Calculated properties

CrPt<sub>12</sub>Cu<sub>3</sub> [P4/mmm, No. 123]; r²SCAN; calculated band gap: 0.0 eV
Ca<sub>3</sub>Al<sub>2</sub>O<sub>6</sub> (tricalcium aluminate) [I4/mmm, No. 139], (101) facet, 10.8 Å thin film; WC; calculated band gap: 2.8 eV
La<sub>5</sub>Ag<sub>4</sub> [C2/m, No. 12], (010) facet, 4.0 Å thin film; r²SCAN; calculated band gap: 0.0 eV
rock-salt calcium selenide; HSEsol; calculated band gap: 2.9 eV [experiment: band gap 3.85 eV]
HfZr<sub>2</sub>TiO<sub>8</sub> [P-42m, No. 111], biaxial ε<sub>∥</sub> = -0.5%, (100) plane; HSE06; calculated band gap: 5.1 eV
Ag<sub>2</sub>HgGeSe<sub>2</sub>S<sub>2</sub> [C2, No. 5]; HSE06; calculated band gap: 1.1 eV
C13H16F3NO [P-1]; r²SCAN+rVV10; calculated band gap: 4.1 eV
GaGeP [P3m1]; HSE06; calculated band gap: 1.0 eV